Calculated properties

r2SCAN predicts that Na2Au3Si (R-3m) has an atomic volume of 18.8 Å^3/atom.
r2SCAN+rVV10 gives TiGeSb (P4/nmm) a formation energy of -0.48 eV atom⁻¹.
ΔSCF with PBEsol gives {Ca$_{10}$Y$_{2}$}[Hf$_{8}$](Al$_{10}$Si$_{2}$)O$_{48}$ (dopant: Ce) an emission energy E$_{em}$ of 2.734 eV.
PBE predicts that WP$_{2}$ (Cmc2$_{1}$, #36) has a crystallographic density D$_{x}$ of 9.13 g cm⁻³, a decomposition energy ΔE$_{d}$ (compound minus competing phases) of -54 meV atom⁻¹, an atomisation energy per atom of 5.52 eV atom⁻¹ and a Fermi-level density of states of 0.19 per eV per atom. Experimentally, it has a density of 9.17 g/cm³ (MoP2 type).
r2SCAN predicts that CsVO3 (Pbcm) has a crystallographic density D$_{x}$ of 3.97 g cm⁻³, a decomposition energy ΔE$_{d}$ (compound minus competing phases) of -24 meV atom⁻¹ and an atomisation energy per atom of 5.33 eV atom⁻¹.
MACE-MPA-0 (machine-learned potential) gives zinc-blende GaP (F-43m) (-1.5% biaxial strain in the (001) plane) an atomic volume of 20.6 Å^3/atom. Experimentally, unstrained GaP (F-43m) has a volume of 20.24 Å³/atom (diffraction).
HSE06 gives Bi(CO$_{3}$)F (Amm2, #38) a theoretical minimum vertical gap between the valence and conduction bands of 5.93 eV, a theoretical SOC-corrected band gap of 4.70 eV, a crystallographic density D$_{x}$ of 5.69 g cm⁻³ and a decomposition energy ΔE$_{d}$ (compound minus competing phases) of 8 meV atom⁻¹.
r2SCAN+rVV10 gives Cs4Sn3I12 (R-3m) a crystallographic density D$_{x}$ of 4.73 g cm⁻³, a decomposition energy ΔE$_{d}$ (compound minus competing phases) of 12 meV atom⁻¹, an atomisation energy per atom of 2.69 eV atom⁻¹ and a Fermi-level density of states of 0.13 per eV per atom.